First-principles data

We ran anisotropic Eliashberg theory in PBEsol on rhombohedral Ti3Sc2CN4 in R-3m and found that its anisotropic Eliashberg T_c is 0.4 K.

We ran r2SCAN+rVV10 on CsPbF3 in R3c and found that its magnetic moment per atom is 0.0 μ_B/atom.

We ran r2SCAN meta-GGA on orthorhombic Ga2CoGd in Cmmm and found that its density is 8.14 g/cm3, its formation energy ΔE_cp relative to the most competing phases is 60 meV atom⁻¹ and its atomisation energy per atom is 4.10 eV atom⁻¹.

When tetragonal Ni2O5S in I41/amd (transition: Néel) is calculated with r2SCAN+U fit to orders, the Curie-Weiss temperature from energy mapping is 6 K.

When tetragonal SnNi6Se2 in I-4m2 is calculated with r2SCAN+rVV10, for the best-conducting or the mean polarisation (remark: above a zero of ε1 at 3.40 eV that is too damped to count), the lowest plasmon energy for the most conductive or the average polarisation is 18.12 eV.

When triclinic TaMn2NiO6 in P1 is calculated with r2SCAN meta-GGA, the volume is 11 Å3/atom.

When mimetite (Pb5As3O12Cl) is calculated with r2SCAN+rVV10, the magnetic moment per atom is 0.0 μ_B/atom.

When tetragonal Cu2AlTi in P4mm (constrained to the TiCoCu2 lattice) is calculated with DFT (PBEsol), the in-plane ρ_0 × λ (⊥ c) is 10.34 10⁻¹⁶ Ω m² and the out-of-plane (c-axis) ρλ product is 15.07 10⁻¹⁶ Ω m².

When orthorhombic PdRb2I3Br in Amm2 is calculated with HSE06 hybrid DFT, the calculated energy band gap is 1.8 eV.

We ran DFT (PBEsol) on trigonal ZnCuO2 in P3m1 and found that its unit cell dimension a is 3.183 Å, its cell parameter along the c axis is 5.255 Å, its density is 5.795 g/cm3, its avg. NN distance r_NN is 1.941 Å and its shortest interatomic distance d_min is 1.934 Å.

When monoclinic TaBa2N3 in C2/c is calculated with r2SCAN+rVV10, the magnetic moment per atom is 0.0 μ_B/atom.

We ran r2SCAN meta-GGA on cubic AlBeIr2 in Fm-3m and found that its density is 14.30 g/cm3, its formation energy ΔE_cp relative to the most competing phases is 23 meV atom⁻¹, its atomisation energy per atom is 6.24 eV atom⁻¹ and its density of states at the Fermi level is 0.21 per eV per atom.

We ran r2SCAN+rVV10, from the Fermi surface on orthorhombic Pt10Sr2H in Cmmm and found that its ⟨ω_p⟩ is 4.58 eV.

When monoclinic InTeBr in P21/c is calculated with r2SCAN+rVV10, the hole effective mass in the heaviest direction is 2.09 m_e, the separation ΔE between the top valence band and the next lower band at the hole band edge is 0.38 eV, the closest approach in energy of the next band to the lowest conduction band in the vicinity of the CBM is 0.00 eV, the minimum VB1–VB2 splitting over states near the VBM is 0.24 eV and the avg. intralayer electron eff. mass is 0.65 m_e.

We ran CHGNet 0.3.0 (machine-learned potential) on delafossite CuLaO2 in R-3m (under 8 GPa pressure) and found that its volume is 17 Å3/atom. Experiment gives CuLaO2 (R-3m) at ambient pressure a volume of 18.10 Å³/atom (diffraction).

When Sc2Rh2H in P4/mmm is calculated with r2SCAN meta-GGA, the density is 7.07 g/cm3, the atomisation energy per atom is 5.13 eV atom⁻¹ and the density of states at the Fermi level is 0.273 per eV per atom.

We ran r2SCAN+rVV10 on cubic PbPoF6 in Fm-3m and found that its volume is 24 Å3/atom.

When Mg3Ir2H6 in P-3m1 is calculated with r2SCAN meta-GGA, the enthalpy of formation is -0.5 eV atom⁻¹.

We ran optB86b-vdW on Lu2Se3 in C2/m and found that its density is 7.37 g/cm3.

When neutral H at an interstitial site in trigonal Cd2CaSb2 in P-3m1 (30-site supercell) is calculated with DFT (PBEsol), the displacement d_max of the most displaced host atom is 0.415 Å.

We ran PET-OMat-S (machine-learned potential) on half-Heusler NiScSb (under 2.5 GPa pressure) and found that its directionally averaged lattice thermal conductivity κ_L at 300 K is 14.74 W/m-K and its mean phonon thermal conductivity κ_ph at 300 K, excluding phonon-isotope scattering is 15.24 W/m-K. Experiment gives NiScSb (F-43m) at ambient pressure a thermal conductivity of 8.1 W/(m K) (295 K, measured total).

When orthorhombic Ni2TbSi6 in Cmcm (element: Ni) is calculated with r2SCAN, with a core hole, the site-averaged nickel 2p3/2 XPS binding energy calculated with a core hole is 854.42 eV and the span of 2p3/2 XPS binding energies over all nickel sites is 0.26 eV.

We ran r2SCAN meta-GGA on monoclinic GaNaB2O5 in Cc and found that its density is 2.66 g/cm3, its formation energy ΔE_cp relative to the most competing phases is 64 meV atom⁻¹ and its atomisation energy per atom is 5.74 eV atom⁻¹.

When triclinic LiPHF5 in P-1 is calculated with r2SCAN meta-GGA, the density is 2.54 g/cm3, the formation energy ΔE_cp relative to the most competing phases is 29 meV atom⁻¹ and the atomisation energy per atom is 3.97 eV atom⁻¹.